Calculated properties

r2SCAN predicts that Ba5Sr12Ca (Cmmm) has a volume of 58.5 Å3/atom. B1WC gives ZnO (P42/mnm) (+2.4% uniaxial strain along [001]) a calculated Eg^dir of 2.250 eV. Measurements on unstrained ZnO (P63mc) find a band gap of 3.37 eV (powder, 10 K, photoluminescence). r2SCAN gives Co12Ni17 (I-43m) a Co 3d PDOS at EF (states/eV/Co atom) of 0.54 and a Ni 3d PDOS at EF (states/eV/Ni atom) of 0.82. r2SCAN+rVV10 gives Ba4TaP4 (P42/nmc) an average QTAIM charge of Ba of 1.27 e, an average QTAIM charge of Ta of 1.42 e and an average QTAIM charge of P of -1.62 e. HSEsol predicts that MoPd2Ir (Cmcm) has a volume of 14.2 Å3/atom. r2SCAN gives ZrTiCr2Ge2 (Pmn21) a shear modulus of elasticity of 79 GPa and an elastic modulus (E) of 193 GPa. r2SCAN+U predicts that La2CoGaO6 (R-3) (evaluated at temperature T = 300 K) has a cubic force at classical thermal amplitudes (% of harmonic) of 15, a four-phonon scattering as a percentage of all scattering of heat-carrying phonons of 14 and a percent of lattice heat conduction due to interband phonon tunneling of 14. r2SCAN predicts that Co2NiCu (P21/m) (-1.5% uniaxial strain along [100]) has a mean density of states in a window of roughly ±0.2 eV centred on EF of 0.875 states/eV per atom, a spin polarisation in the vicinity of the Fermi level of -66.53 %, a largest on-site spin moment of 1.944 μ_B, an energy relative to the unstrained structure of 1.841 meV atom⁻¹ and a stress along the uniaxial loading direction (positive for tension) of -3.587 GPa. r2SCAN+rVV10 gives C6H10O3 (P-1) a calculated smallest direct gap of 2.96 eV. DD-RSH-CAM gives C6H6Cl6FeO9Ru2 (P-1) (P = 0.5 GPa) a magnetic moment of 0.13 μ_B/atom. r2SCAN predicts that TiVMnFe (F-43m) has a Fe 3d electron count per atom (filled states) of 6.8 and an occupied Fe 3d band center relative to the Fermi level of -2.58 eV. r2SCAN+rVV10 with HSE06 band edges gives R-3m RbLuS2(10-14) on Cmc21 Si2N2O(110) a valence-band edge of the film above that of the substrate of 1.07 eV and a conduction-band edge of the film above that of the substrate of -2.35 eV. HSE06+SOC predicts that electrons in AsOF (Cc) has a maximum S²σ/τ at room temperature of 22 ×10¹⁰ W/(m K² s), a maximum S²σ/τ at 600 K of 51 ×10¹⁰ W/(m K² s) and a maximum S²σ/τ at 900 K of 72 ×10¹⁰ W/(m K² s). r2SCAN predicts that Ni2Ga3 (P-3m1) has a reflectivity at 450 nm of 49 %, a reflectivity at 550 nm of 48 %, a reflectivity at 633 nm of 48 % and a reflectivity at 650 nm of 48 %. r2SCAN predicts that La2Pt3AgAl4 (P-4m2) (remark: metallic, and in good metals electrons carry most of the heat) has a B/G of 4.63, a longitudinal wave velocity of 4.06 km/s, a sound velocity vT (shear mode) of 1.66 km/s, an average acoustic velocity of 1.88 km/s, a characteristic Debye temperature Θ of 207 K and a κ_min of 0.56 W m-1 K-1. r2SCAN predicts that Ba3Sc2H2O5 (I4/mmm) (at 300 K) has a 50% quantile of the κL-weighted phonon frequency distribution for a 100 nm grain size of 72 1/cm and a 90% quantile of the κL-weighted phonon frequency distribution for a 100 nm grain size of 321 1/cm. r2SCAN with HSE06 band edges predicts that Nd_Lu in lutetium tantalate (LuTaO4) (I41/a) (in the growth limit that most favours this defect) (remark: further charges may be stable) has an energy of formation for net charge 0 with the electron chemical potential at the VBM of 0.35 eV. PBEsol+DMFT predicts that NbRu2Li (Fm-3m) has a largest long-lived d-shell local moment in the paramagnetic state of 0.084 μ_B, a largest instantaneous d-shell moment m_inst of 1.694 μ_B and a mass enhancement factor of 1.140. HSE06+SOC gives the InAlP (In fraction 0.8125)/InAlP (In fraction 0.375) heterojunction, strained to In0.375Ga0.625As (001) a conduction-band edge of the second layer above that of the first layer of -0.0178 eV, a valence-band edge of the first layer above that of the second layer of 0.0399 eV, a calculated band gap Eg of the first layer of 1.81 eV and a calculated band gap Eg of the second layer of 1.83 eV. r2SCAN gives the (001) surface of NdYbS3 (Cmcm) (top layer S, then Yb and, on the other side, top layer NdS, then S) a mean surface energy γ of 0.84 J/m2 and a mean tensile surface stress τ (in-plane average) of -0.8 N/m. r2SCAN predicts that Ba2Pt4Ge3Bi (P-4m2) has a Ba 5d PDOS at EF (states/eV/Ba atom) of 0.45, a Pt 5d PDOS at EF (states/eV/Pt atom) of 0.31, a Ge 4s PDOS at EF (states/eV/Ge atom) of 0.058, a Ge 4p PDOS at EF (states/eV/Ge atom) of 0.55, a Bi 6s PDOS at EF (states/eV/Bi atom) of 0.030 and a Bi 6p PDOS at EF (states/eV/Bi atom) of 0.37. PET-OMAD-S (machine-learned potential) gives BeHgS2 (R3m) a ΔHf of -0.52 eV per atom. r2SCAN predicts that AuSn (Pnma) has a per-axis rms displacement of Au atoms from equilibrium at 298 K of 0.120 Å and a per-axis rms displacement of Sn atoms from equilibrium at 298 K of 0.122 Å. r2SCAN gives NaLi5F6 (C2/m) a hole effective mass mh* at 4° from [001] of 4.4 m_e, a mh* (4° from a*) of 4.5 m_e and an effective hole mass parallel to b of 4.8 m_e.